{"compound": "zincblende gallium antimonide (GaSb)", "space_group": "F-43m, cubic", "method": "PBEsol", "mean linear thermal expansion coefficient at 300 K [10⁻⁶/K]": 6.394, "mean Grüneisen parameter at 300 K": 0.720, "heat capacity at constant pressure at 300 K [J/(mol K)]": 47.78, "entropy at 298.15 K [J/(mol K)]": 77.30, "experiment": "linear thermal expansion coefficient 6.9 10⁻⁶/K (zincblende, 300 K), Grüneisen parameter 0.75 (high-temperature value, thermal expansion), heat capacity 11.6 cal/(mol K) (298 K, calorimetry), standard entropy 75 J/(mol K) (zincblende, 298 K)"}
{"compound": "KBaAlF6", "space_group": "F-43m", "method": "PBEsol, harmonic, at constant volume", "harmonic heat capacity at 298 K by PBEsol [J/(mol K)]": 189.9}
{"compound": "LiHg₂InTe₄", "space_group": "I-42m, tetragonal", "method": "r2SCAN+rVV10, harmonic", "ratio of the lowest phonon gap's upper edge to its lower (1 if there is no gap) by r2SCAN": 1.11, "zero-point energy by r2SCAN [meV per atom]": 22.2, "vibrational entropy at 298 K by r2SCAN [J/(mol K)]": 377.6}
{"compound": "InVF₆", "space_group": "Imma, orthorhombic", "method": "PET-OMat, quasi-harmonic to first order, at constant pressure (on a structure that the potential relaxed and DFT didn't)", "heat capacity at constant pressure at 300 K by a learned potential [J/(mol K)]": 169.6}
{"compound": "NbP4", "space_group": "C2/c", "method": "a learned potential, quasi-harmonic to first order, at constant pressure, on a structure that the potential relaxed and DFT didn't", "heat capacity at constant pressure at 300 K by a learned potential [J/(mol K)]": 104.0}
{"compound": "MoAl₅", "space_group": "P6₃22, hexagonal", "method": "PBEsol", "entropy at 298.15 K [J/(mol K)]": 138.00}
{"compound": "wurtzite ZnTe", "space_group": "P63mc", "method": "PBEsol", "lowest optical phonon at the zone centre (negative if imaginary) [cm⁻¹]": 44.24, "mean linear thermal expansion coefficient at 300 K [10⁻⁶/K]": 7.951, "thermal expansion coefficient across the c axis at 300 K [10⁻⁶/K]": 7.857, "thermal expansion coefficient along the c axis at 300 K [10⁻⁶/K]": 8.140, "mean Grüneisen parameter at 300 K": 0.838, "heat capacity at constant pressure at 300 K [J/(mol K)]": 48.36, "experiment": "ZnTe (F-43m): linear thermal expansion coefficient 8.3 10⁻⁶/K, linear thermal expansion coefficient 8.33 10⁻⁶/K (298 K), linear thermal expansion coefficient 8.2 10⁻⁶/K (300 K), heat capacity 49.52 J/(mol K) (298.15 K, adiabatic calorimetry); ZnTe (zincblende, F-43m): Grüneisen parameter 0.07 (low-temperature limit, from thermal expansion)"}
{"compound": "CsMgH₃", "space_group": "Pm-3m, cubic", "method": "a learned potential, harmonic, on a structure that the potential relaxed and DFT didn't", "ratio of the lowest phonon gap's upper edge to its lower (1 if there is no gap) by a learned potential": 1.74, "zero-point energy by a learned potential [meV per atom]": 101.5, "vibrational entropy at 298 K by a learned potential [J/(mol K)]": 83.5}
{"compound": "LuBe₅", "space_group": "P6/mmm, hexagonal", "system": "element: Lu", "method": "PBEsol, harmonic, at constant volume", "harmonic heat capacity at 298 K by PBEsol [J/(mol K)]": 106.8}
{"compound": "calcium cyanamide (CaCN₂)", "space_group": "R-3m, rhombohedral", "method": "PBEsol, quasi-harmonic to first order, at constant pressure, with the electrons' part, if any", "heat capacity at constant pressure at 300 K by PBEsol [J/(mol K)]": 69.2, "experiment": "heat capacity 83.2 J/(mol K) (F5_1, 298 K)"}
{"compound": "Ho₂NiAl₃", "space_group": "R-3m, rhombohedral", "system": "element: Ni", "method": "r2SCAN, harmonic", "ratio of the lowest phonon gap's upper edge to its lower (1 if there is no gap) by r2SCAN": 1.11, "zero-point energy by r2SCAN [meV per atom]": 33.9, "vibrational entropy at 298 K by r2SCAN [J/(mol K)]": 195.0, "mean frequency of Ni's vibrations by r2SCAN [cm⁻¹]": 121, "mean force constant of Ni by r2SCAN [N/m]": 54, "root-mean-square displacement of Ni along one axis at 0 K by r2SCAN [Å]": 0.05}
{"compound": "AuIn₂", "space_group": "Fm-3m, cubic", "method": "PBE", "mean linear thermal expansion coefficient at 300 K [10⁻⁶/K]": 22.66, "mean Grüneisen parameter at 300 K": 2.163, "heat capacity at constant pressure at 300 K [J/(mol K)]": 77.73, "entropy at 298.15 K [J/(mol K)]": 149.22}
{"compound": "NaTmHg₄Tl₂", "space_group": "Amm2, orthorhombic", "method": "a learned potential, quasi-harmonic to first order, at constant pressure, on a structure that the potential relaxed and DFT didn't", "heat capacity at constant pressure at 300 K by a learned potential [J/(mol K)]": 210.4}
{"compound": "silicon disulfide (SiS₂)", "space_group": "P3₂21, trigonal", "method": "PBEsol", "lowest optical phonon at the zone centre (negative if imaginary) [cm⁻¹]": 58.27, "thermal expansion coefficient across the c axis at 300 K [10⁻⁶/K]": 19.16, "mean Grüneisen parameter at 300 K": 0.726, "heat capacity at constant pressure at 300 K [J/(mol K)]": 62.61, "entropy at 298.15 K [J/(mol K)]": 77.79, "experiment": "SiS2 (Ibam): heat capacity 61.62 J/(mol K) (298.15 K, adiabatic calorimetry), standard entropy 80.3 J/(mol K) (298 K)"}
{"compound": "WC-type HfS", "space_group": "P-6m2", "method": "PET-OMAD-S (machine-learned potential)", "lowest optical phonon at the zone centre (negative if imaginary) [cm⁻¹]": 318.8, "mean linear thermal expansion coefficient at 300 K [10⁻⁶/K]": 7.053, "mean Grüneisen parameter at 300 K": 1.490, "heat capacity at constant pressure at 300 K [J/(mol K)]": 44.96, "entropy at 298.15 K [J/(mol K)]": 53.88}
{"compound": "MgRh₂Ge", "space_group": "Fm-3m, cubic", "method": "a learned potential, quasi-harmonic to first order, at constant pressure, on a structure that the potential relaxed and DFT didn't", "heat capacity at constant pressure at 300 K by a learned potential [J/(mol K)]": 93.6}
{"compound": "TiFe", "space_group": "Pm-3m, cubic", "method": "PBEsol", "mean linear thermal expansion coefficient at 300 K [10⁻⁶/K]": 7.321, "mean Grüneisen parameter at 300 K": 1.529, "heat capacity at constant pressure at 300 K [J/(mol K)]": 45.50, "entropy at 298.15 K [J/(mol K)]": 48.12, "experiment": "heat capacity 46.75 J/(mol K) (298 K), standard entropy 52.72 J/(mol K) (298 K)"}
{"compound": "NaLi₂Br₃", "space_group": "Cmc2₁, orthorhombic", "method": "PBEsol, harmonic", "ratio of the lowest phonon gap's upper edge to its lower (1 if there is no gap) by PBEsol": 1.18, "zero-point energy by PBEsol [meV per atom]": 30.0, "vibrational entropy at 298 K by PBEsol [J/(mol K)]": 241.8, "harmonic heat capacity at 298 K by PBEsol [J/(mol K)]": 139.2}
{"compound": "RuOs3Si4", "space_group": "Im-3m", "method": "PBEsol", "mean linear thermal expansion coefficient at 300 K [10⁻⁶/K]": 7.240, "mean Grüneisen parameter at 300 K": 2.281, "heat capacity at constant pressure at 300 K [J/(mol K)]": 180.00, "entropy at 298.15 K [J/(mol K)]": 201.84}
{"compound": "PrCd₂", "space_group": "P6/mmm, hexagonal", "method": "self-consistent phonons (a learned potential corrected by r2SCAN, on DFT's structure as the potential relaxed it when warm)", "temperature from which it is stable by SCPH in a potential corrected to r2SCAN [K]": 0.0, "static frequency of the softest mode that doubles the cell at 100 K by SCPH in a potential corrected to r2SCAN [cm⁻¹]": 23, "static frequency of the lowest optical mode at Γ at 100 K by SCPH in a potential corrected to r2SCAN [cm⁻¹]": 72, "lowest static frequency in the superlattice at 100 K by SCPH in a potential corrected to r2SCAN [cm⁻¹]": 23, "vibrational entropy at 100 K by SCPH in a potential corrected to r2SCAN [J/(mol K)]": 70.2, "vibrational free energy at 100 K by SCPH in a potential corrected to r2SCAN [meV per atom]": 5.3}
{"compound": "magnesium antimonate (MgSb₂O₆)", "space_group": "P4₂/mnm, tetragonal", "method": "a learned potential, harmonic, at constant volume, on a structure that the potential relaxed and DFT didn't", "harmonic heat capacity at 298 K by a learned potential [J/(mol K)]": 155.7}
{"compound": "TiCl2F", "space_group": "P42/mmc", "method": "a learned potential, harmonic, at constant volume, on a structure that the potential relaxed and DFT didn't", "harmonic heat capacity at 298 K by a learned potential [J/(mol K)]": 87.6}
{"compound": "B1 potassium chloride (KCl)", "method": "LDA", "mean linear thermal expansion coefficient at 300 K [10⁻⁶/K]": 29.80, "mean Grüneisen parameter at 300 K": 1.533, "heat capacity at constant pressure at 300 K [J/(mol K)]": 50.20, "entropy at 298.15 K [J/(mol K)]": 78.08, "experiment": "linear thermal expansion coefficient 37.4 10⁻⁶/K (single crystal), Grüneisen parameter 1.6 (298.15 K, thermodynamic), heat capacity 51.5 J/(mol K) (298.15 K), standard entropy 82.55 J/(mol K) (cubic)"}
{"compound": "Sr3Al2C12", "space_group": "P-6m2", "system": "element: C", "method": "PBEsol, harmonic", "ratio of the lowest phonon gap's upper edge to its lower (1 if there is no gap) by PBEsol": 1, "zero-point energy by PBEsol [meV per atom]": 121.0, "vibrational entropy at 298 K by PBEsol [J/(mol K)]": 252, "harmonic heat capacity at 298 K by PBEsol [J/(mol K)]": 231, "mean frequency of C's vibrations by PBEsol [cm⁻¹]": 854, "root-mean-square displacement of C along one axis at 298 K by PBEsol [Å]": 0.066}
{"compound": "ThTe", "space_group": "Pm-3m", "system": "at: M", "method": "r2SCAN, harmonic", "ratio of the lowest phonon gap's upper edge to its lower (1 if there is no gap) by r2SCAN": 1, "zero-point energy by r2SCAN [meV per atom]": 18.3, "vibrational entropy at 298 K by r2SCAN [J/(mol K)]": 88.8, "lowest phonon at M (negative if imaginary) by r2SCAN [cm⁻¹]": 86}
{"compound": "RbAg₄Te₃", "space_group": "P4/mmm, tetragonal", "system": "element: Rb", "method": "PET-MAD, harmonic (on a structure that the potential relaxed and DFT didn't)", "ratio of the lowest phonon gap's upper edge to its lower (1 if there is no gap) by a learned potential": 1, "zero-point energy by a learned potential [meV per atom]": 14.4, "vibrational entropy at 298 K by a learned potential [J/(mol K)]": 424.8, "harmonic heat capacity at 298 K by a learned potential [J/(mol K)]": 196.8, "mean frequency of Rb's vibrations by a learned potential [cm⁻¹]": 66, "root-mean-square displacement of Rb along one axis at 298 K by a learned potential [Å]": 0.163}
{"compound": "CoSnF₆", "space_group": "R-3, rhombohedral", "method": "PBEsol, harmonic", "vibrational entropy at 298 K by PBEsol [J/(mol K)]": 203.2, "lowest phonon among the waves that double the cell (negative if imaginary) by PBEsol [cm⁻¹]": 54, "highest phonon at Γ without the LO shift by PBEsol [cm⁻¹]": 551, "mean phonon frequency by PBEsol [cm⁻¹]": 268, "zero-point energy by PBEsol [meV per atom]": 49.9, "ratio of the lowest phonon gap's upper edge to its lower (1 if there is no gap) by PBEsol": 1.21}
{"compound": "Pd₇Ag₄Ge₆", "space_group": "Im-3m, cubic", "method": "a learned potential, quasi-harmonic to first order, at constant pressure, on a structure that the potential relaxed and DFT didn't", "heat capacity at constant pressure at 300 K by a learned potential [J/(mol K)]": 422}
{"compound": "rhombohedral BaTiO3", "space_group": "R3m", "method": "PBEsol, harmonic, at constant volume", "harmonic heat capacity at 298 K by PBEsol [J/(mol K)]": 101.0, "experiment": "BaTiO3 (tetragonal, P4mm): heat capacity 102 J/(mol K)"}
{"compound": "SrZnSbF", "space_group": "P4/nmm, tetragonal", "method": "self-consistent phonons (a learned potential corrected by r2SCAN, on DFT's structure as the potential relaxed it when warm)", "temperature from which it is stable by SCPH in a potential corrected to r2SCAN [K]": 0.0, "static frequency of the softest mode that doubles the cell at 300 K by SCPH in a potential corrected to r2SCAN [cm⁻¹]": 29, "static frequency of the lowest optical mode at Γ at 300 K by SCPH in a potential corrected to r2SCAN [cm⁻¹]": 51, "lowest static frequency in the superlattice at 300 K by SCPH in a potential corrected to r2SCAN [cm⁻¹]": 29, "vibrational entropy at 300 K by SCPH in a potential corrected to r2SCAN [J/(mol K)]": 151.2, "vibrational free energy at 300 K by SCPH in a potential corrected to r2SCAN [meV per atom]": -36.9}
{"compound": "RbCd₂", "space_group": "P6₃/mmc, hexagonal", "system": "temperature: 100", "method": "PET-OMAD, anharmonic (SCPH), on a structure that the potential relaxed and DFT didn't", "vibrational entropy at 100 K by SCPH in a learned potential [J/(mol K)]": 90.6, "temperature from which it is stable by SCPH in a learned potential [K]": 0.0}
{"compound": "AuInO₂", "space_group": "P6₃/mmc, hexagonal", "method": "PBEsol", "lowest optical phonon at the zone centre (negative if imaginary) [cm⁻¹]": 35.70, "mean linear thermal expansion coefficient at 300 K [10⁻⁶/K]": 6.281, "thermal expansion coefficient across the c axis at 300 K [10⁻⁶/K]": 7.007, "thermal expansion coefficient along the c axis at 300 K [10⁻⁶/K]": 4.829, "mean Grüneisen parameter at 300 K": 1.022, "heat capacity at constant pressure at 300 K [J/(mol K)]": 82.64}